Task: give the experimental result for KNa2 (P63/mmc, Z = 4, diffraction).
Answer: unit cell volume 597 Å³

Q: What unit cell volume has been measured for Sb (A7, R-3m, hexagonal axes, 6 atoms per cell, 299 K)?
A: 181 Å³.